When Ta4Nb3Sn in P4/mmm is calculated with r2SCAN, the ΔE_hull is 106 meV atom⁻¹, the crystal binding energy relative to isolated atoms is 6.82 eV atom⁻¹, the DOS at EF is 0.97 per eV per atom, the bare Sommerfeld coefficient is 18.40 mJ/(mol K²), the ρ is 12.61 g/cm³ and the ΔHf (incl. SOC) is -0.026 eV atom⁻¹.
When tetragonal Zr3Ir in I-42m, no. 121 is calculated with r2SCAN, the ΔE_hull is 1 meV atom⁻¹, the crystal binding energy relative to isolated atoms is 6.62 eV atom⁻¹, the DOS at EF is 1.00 per eV per atom, the bare Sommerfeld coefficient is 9.44 mJ/(mol K²), the ρ is 9.30 g/cm³ and the ΔHf (incl. SOC) is -0.577 eV atom⁻¹. In the lab, Zr3Ir (I-42m) shows a Sommerfeld coefficient of 17.88 mJ/(mol K²) (from the heat capacity, on a polycrystal).
When orthorhombic Y5Mg13Zn5 in Cmcm, no. 63 is calculated with r2SCAN, the ΔE_hull is 0.0 meV atom⁻¹, the crystal binding energy relative to isolated atoms is 2.40 eV atom⁻¹, the DOS at EF is 0.47 per eV per atom, the bare Sommerfeld coefficient is 25.3 mJ/(mol K²) and the ρ is 3.49 g/cm³.
When hexagonal BaMo3Te3 in P63/m, no. 176 is calculated with r2SCAN+rVV10, the ΔE_hull is 52 meV atom⁻¹, the crystal binding energy relative to isolated atoms is 4.69 eV atom⁻¹, the DOS at EF is 0.42 per eV per atom, the bare Sommerfeld coefficient is 6.86 mJ/(mol K²), the ρ is 7.39 g/cm³ and the ΔHf (incl. SOC) is -0.719 eV atom⁻¹.
We ran r2SCAN on Sr2MgGa in Fm-3m and found that its ΔE_hull is 92 meV atom⁻¹, its crystal binding energy relative to isolated atoms is 2.24 eV atom⁻¹, its DOS at EF is 0.70 per eV per atom, its bare Sommerfeld coefficient is 6.60 mJ/(mol K²) and its ρ is 3.47 g/cm³.
We ran r2SCAN on tetragonal YCo4Sn2Ge4 in I-42m, no. 121 and found that its ΔE_hull is 65 meV atom⁻¹, its crystal binding energy relative to isolated atoms is 4.32 eV atom⁻¹, its DOS at EF is 0.36 per eV per atom, its bare Sommerfeld coefficient is 9.2 mJ/(mol K²), its ρ is 7.92 g/cm³ and its ΔHf (incl. SOC) is -0.226 eV atom⁻¹.
When orthorhombic SrZnP2 in Pnma, no. 62 is calculated with r2SCAN, the ΔE_hull is 78 meV atom⁻¹, the crystal binding energy relative to isolated atoms is 3.31 eV atom⁻¹, the DOS at EF is 0.07 per eV per atom, the bare Sommerfeld coefficient is 0.64 mJ/(mol K²) and the ρ is 4.24 g/cm³.
We ran r2SCAN on tetragonal BiZr2O2 in I4/mmm, no. 139 and found that its ΔE_hull is 67 meV atom⁻¹, its crystal binding energy relative to isolated atoms is 6.24 eV atom⁻¹, its DOS at EF is 0.30 per eV per atom, its bare Sommerfeld coefficient is 3.55 mJ/(mol K²), its ρ is 8.63 g/cm³ and its ΔHf (incl. SOC) is -2.355 eV atom⁻¹.
When hexagonal Zr2NiSiP in P63/mmc, no. 194 is calculated with r2SCAN, the ΔE_hull is 18 meV atom⁻¹, the crystal binding energy relative to isolated atoms is 5.99 eV atom⁻¹, the DOS at EF is 0.50 per eV per atom, the bare Sommerfeld coefficient is 5.90 mJ/(mol K²) and the ρ is 6.01 g/cm³.
We ran r2SCAN on Li3NpHf2S6 in C2/m and found that its ΔE_hull is 56 meV atom⁻¹, its crystal binding energy relative to isolated atoms is 5.03 eV atom⁻¹, its DOS at EF is 0.28 per eV per atom, its bare Sommerfeld coefficient is 7.9 mJ/(mol K²), its ρ is 6.02 g/cm³ and its ΔHf (incl. SOC) is -1.724 eV atom⁻¹.
When monoclinic Ag5PTe6 in C2/m, no. 12 is calculated with r2SCAN+rVV10, the ΔE_hull is 61 meV atom⁻¹, the crystal binding energy relative to isolated atoms is 2.86 eV atom⁻¹, the DOS at EF is 0.48 per eV per atom, the bare Sommerfeld coefficient is 13.6 mJ/(mol K²), the ρ is 7.66 g/cm³ and the ΔHf (incl. SOC) is 0.009 eV atom⁻¹.
When orthorhombic La2CoC in Immm, no. 71 is calculated with r2SCAN+rVV10, the ΔE_hull is 17 meV atom⁻¹, the crystal binding energy relative to isolated atoms is 5.46 eV atom⁻¹, the DOS at EF is 0.77 per eV per atom, the bare Sommerfeld coefficient is 7.28 mJ/(mol K²) and the ρ is 5.96 g/cm³.